Calculated properties

| compound | space group | system | method | result | experiment |
|---|---|---|---|---|---|
| intermetallic Ti3Ag | #223 | - | r²SCAN | frequency of the lowest Γ-point optical mode (negative values denote imaginary frequencies) 125.0 cm^-1 | - |
| PbZn3S2Se2 | Cmm2 | - | GGA-PBEsol | frequency of the lowest Γ-point optical mode (negative values denote imaginary frequencies) 34.70 cm^-1; average ε_∞ 8.332; long-wavelength refractive index n_∞ averaged over polarisation directions 2.887 | - |
| CdHg3STe3 | #38 | -0.8% isotropic strain within the (001) plane | GGA-PBEsol | frequency of the lowest Γ-point optical mode (negative values denote imaginary frequencies) 13.25 cm^-1 | - |
| CsNaMoCl6 | P312 | -1.2% biaxial strain in the (0001) plane | r²SCAN | frequency of the lowest Γ-point optical mode (negative values denote imaginary frequencies) 19.35 cm^-1 | - |
| Ca4AsP11 | P1 | - | GGA-PBEsol | frequency of the lowest Γ-point optical mode (negative values denote imaginary frequencies) 56.25 cm^-1 | - |
| lead tungsten oxide PbWO3 | #221 | - | PET-MAD-S 1.6 (machine-learned potential) | frequency of the lowest Γ-point optical mode (negative values denote imaginary frequencies) 52.08 cm^-1 | - |
| intermetallic LiNbPtHg | #216 | - | GGA-PBEsol | frequency of the lowest Γ-point optical mode (negative values denote imaginary frequencies) 142.0 cm^-1; optical birefringence (extraordinary minus ordinary) 0.000 | - |
| BiAsTe | #12 | at p = 1 GPa | rev-vdW-DF2 | frequency of the lowest Γ-point optical mode (negative values denote imaginary frequencies) -46.43 cm^-1 | - |
| Cu4ZnAl | C2/m | +0.75% biaxial strain in the (100) plane | GGA-PBEsol | frequency of the lowest Γ-point optical mode (negative values denote imaginary frequencies) 121.1 cm^-1 | - |
| Co6IrGe4 | P3m1 | - | SevenNet-0 (machine-learned potential) | frequency of the lowest Γ-point optical mode (negative values denote imaginary frequencies) 28.56 cm^-1 | - |
| rhodium arsenide RhAs | #194 | - | HISS | frequency of the lowest Γ-point optical mode (negative values denote imaginary frequencies) 82.07 cm^-1 | - |
| cesium lutetium indium fluoride CsLuInF7 | #38 | - | SevenNet-0 (machine-learned potential) | frequency of the lowest Γ-point optical mode (negative values denote imaginary frequencies) 52.36 cm^-1 | - |
| thortveitite-type Sc2Ge2O7 | - | -1.5% isotropic strain within the (100) plane | GGA-PBEsol | frequency of the lowest Γ-point optical mode (negative values denote imaginary frequencies) -55.19 cm^-1 | - |
| gallium aluminum nitride Ga2AlN3 | #156 | at p = 5 GPa | GGA-PBEsol | frequency of the lowest Γ-point optical mode (negative values denote imaginary frequencies) 119.2 cm^-1; average lattice thermal conductivity at 300 K 147.8 W/m-K; κ_L perpendicular to c at 300 K 166.2 W/m-K; lattice contribution to the c-axis thermal conductivity at 300 K 111.0 W/m-K; average lattice thermal conductivity of the isotopically pure crystal at 300 K 165.7 W/m-K | - |
| intermetallic Pt7Ni2 | #162 | +0.8% isotropic strain within the (11-20) plane | MEAM (force field) | frequency of the lowest Γ-point optical mode (negative values denote imaginary frequencies) 71.93 cm^-1 | - |
| rubidium iridium sulfide RbIrS2 | #166 | - | r²SCAN | frequency of the lowest Γ-point optical mode (negative values denote imaginary frequencies) 78.43 cm^-1; average lattice thermal conductivity at 300 K 11.42 W/m-K; κ_L perpendicular to c at 300 K 15.17 W/m-K; lattice contribution to the c-axis thermal conductivity at 300 K 3.913 W/m-K; average lattice thermal conductivity of the isotopically pure crystal at 300 K 11.71 W/m-K | - |
| NaAlSe2 | C2/c | - | HISS | frequency of the lowest Γ-point optical mode (negative values denote imaginary frequencies) 62.16 cm^-1 | - |
| intermetallic Sr2CaLaIr | #123 | - | HISS | frequency of the lowest Γ-point optical mode (negative values denote imaginary frequencies) 46.53 cm^-1 | - |
| titanium silver fluoride TiAgF6 | #2 | +0.5% isotropic strain within the (001) plane | HISS | frequency of the lowest Γ-point optical mode (negative values denote imaginary frequencies) 40.40 cm^-1 | - |
| titanium tin selenide TiSn2Se6 | #12 | in the ZrSn2Se6 lattice | rVV10 | frequency of the lowest Γ-point optical mode (negative values denote imaginary frequencies) -102.5 cm^-1 | - |
| intermetallic Pd3Zn | #221 | +1.5% isotropic strain within the (001) plane | HSE06 | frequency of the lowest Γ-point optical mode (negative values denote imaginary frequencies) 121.2 cm^-1 | - |
| chalcopyrite ZnSiAs2 | #122 | - | GGA-PBEsol | frequency of the lowest Γ-point optical mode (negative values denote imaginary frequencies) 72.21 cm^-1; average lattice thermal conductivity at 300 K 19.34 W/m-K; κ_L perpendicular to c at 300 K 19.69 W/m-K; lattice contribution to the c-axis thermal conductivity at 300 K 18.65 W/m-K; average lattice thermal conductivity of the isotopically pure crystal at 300 K 20.01 W/m-K | thermal conductivity = 14 W/(m K) (298 K), thermal conductivity = 14 W/(m K) (300 K), thermal conductivity = 0.14 W/(cm K), or 14 W/(m K) (300 K) |
| intermetallic NiBiIn4 | #123 | - | PET-OMat-S (machine-learned potential) | frequency of the lowest Γ-point optical mode (negative values denote imaginary frequencies) 43.15 cm^-1 | - |
| W2O2I7Br | P1 | - | rVV10 | frequency of the lowest Γ-point optical mode (negative values denote imaginary frequencies) 45.78 cm^-1 | - |